Calculated properties

Within PET-OMat-S (machine-learned potential), Ta₂Nb₂AsP₃ (Pmm2, orthorhombic) is found to have a bulk elastic modulus of 188 GPa.

Within rVV10, Zr4P2Se3S (Pm) is found to have a bulk elastic modulus of 51 GPa.

Ti4InC2S (P-6m2) was studied in r2SCAN, where its bulk elastic modulus equals 156 GPa.

Ni3Sn-type Mn₃Sn was studied in r2SCAN, where its bulk elastic modulus equals 76 GPa. As measured, it has a bulk modulus of 64.5 GPa (hexagonal kagome, antiferromagnetic, single crystal, 300 K, resonant ultrasound spectroscopy).

Ta3Ni (Pm-3n) was studied in EAM (force field), where its bulk elastic modulus equals 139 GPa.

WNi₄Pt (F-43m, cubic) was studied in r2SCAN, where its bulk elastic modulus equals 276 GPa.

Within r2SCAN, BeMoN2 (P63mc) is found to have a bulk elastic modulus of 291 GPa.

SrZrGeO5 (C2/c) was studied in r2SCAN, where its bulk elastic modulus equals 107 GPa.

SrNiCoF₆ (P-31c, trigonal) was studied in r2SCAN+U, where its bulk elastic modulus equals 77 GPa.

Within r2SCAN, Fe₂NiAl₄ (I4/mmm, tetragonal) is found to have a bulk elastic modulus of 124 GPa.

Y₈TcSi₇O₂₈ (P1, triclinic) was studied in r2SCAN, where its bulk elastic modulus equals 138 GPa.

NbTa₂Mo₃ (Amm2, orthorhombic) was studied in PBEsol, where its bulk elastic modulus equals 239 GPa.

Within r2SCAN, Si₃As₂O₉ (P6₃/m, hexagonal) is found to have a bulk elastic modulus of 29 GPa.

Within r2SCAN+rVV10, Cd₅TeS₄ (I-4, tetragonal) is found to have a bulk elastic modulus of 58 GPa.

Within PET-OMAD-S (machine-learned potential), cubic Sr2Si (Fm-3m) is found to have a bulk elastic modulus of 27 GPa.

NaZn₃GaSe₅ (P2₁2₁2₁, orthorhombic) was studied in r2SCAN, where its bulk elastic modulus equals 48 GPa.

Ti₅ZnSb₂ (I4/mcm, tetragonal) was studied in r2SCAN, where its bulk elastic modulus equals 126 GPa.

graphite (C) (P6₃/mmc, hexagonal) was studied in r2SCAN+rVV10, where its bulk elastic modulus equals 165 GPa. Experiment gives C (P63/mmc) a bulk modulus of 35.8 GPa (graphite).

Within PET-MAD-S 1.6+D3(BJ) (machine-learned potential), In₃Al₂As₅ (Imm2, orthorhombic) is found to have a bulk elastic modulus of 63 GPa.

Within r2SCAN+rVV10, Li₄HgSn₃F₁₈ (R-3, rhombohedral) is found to have a bulk elastic modulus of 62 GPa.

Within r2SCAN+rVV10, BaCaPb (Pnma) is found to have a bulk elastic modulus of 29 GPa.

Zr₃Cu₃C (Fd-3m, cubic) was studied in r2SCAN, where its bulk elastic modulus equals 151 GPa.

Ti₆AlSn (P-6m2, hexagonal) (superlattice with a 1 + 1 repeat) was studied in PET-MAD-S 1.6 (machine-learned potential), where its bulk elastic modulus equals 109 GPa.

BaLaAuTe₃ (Cmcm, orthorhombic) was studied in r2SCAN+rVV10, where its bulk elastic modulus equals 39 GPa.